Sr5Ge3(101) surface (I4/mcm), terminated by Sr over Sr and Ge by r2SCAN meta-GGA => workfunction 2.19 eV
ScNi2 (Fd-3m) by r2SCAN meta-GGA => Drude plasma energy ħΩ_p 3.40 eV, vF,rms 3.08 ×10⁵ m/s, interconnect figure of merit ρλ 14.2 ×10⁻¹⁶ Ω m²
AgRhTeO6 (P-31c) by r2SCAN meta-GGA => atomic volume 12.3 Å³/atom
trigonal SiO2 (10-10)/NaAlF4 (010) stack by r2SCAN+rVV10 => minimum interfacial distance 1.72 Å
AgGa2S4 (P-42m) by r2SCAN meta-GGA => minimum Ga–S interatomic distance 2.28 Å, minimum Ag–S interatomic distance 2.50 Å
Mn3Bi2Se2 (C2/m) by r2SCAN meta-GGA => atomic volume 23.5 Å³/atom
SrCa2AsCl3 (P4/mmm) by r2SCAN+rVV10 => ΔE(VB1–VB2) 0.36 eV
beta-CuCNS (P63mc), +1.8% shear strain between [0001] and [1-100] by DD-r2SCANH => theoretical minimum direct band gap 4.303 eV [experiment: CuCNS (rhombohedral beta-CuCNS, R3m): smallest direct gap 3.84 eV (film, UV-vis absorption)]
Ba3PtO4 (I4/mmm) by GW (G₀W₀@r2SCAN) => theoretical direct band gap 3.25 eV, Z factor at the valence band edge 0.75, quasiparticle renormalization factor Z at the CBM 0.82, theoretical band-gap energy (incl. SOC) 3.08 eV, theoretical Eg^dir (with SOC) 3.08 eV
ordered InAs0.25P0.75(010) surface (Amm2), terminated by In2P2 over In2AsP, from the bulk band edges by HSE06 hybrid DFT => E_vac − E_VBM 5.45 eV
TlAgSe2 (P-31m) by DFT (PBEsol) => E_f 0.10 eV/atom
NaBaP3O9 (P212121), H_i center, in the growth that favours it most by r2SCAN with HSE06 band edges => formation energy E_f of the defect with charge +1 for a Fermi level at the top of the valence band -2.35 eV, formation energy E_f of the defect with charge -1 for a Fermi level at the top of the valence band 5.60 eV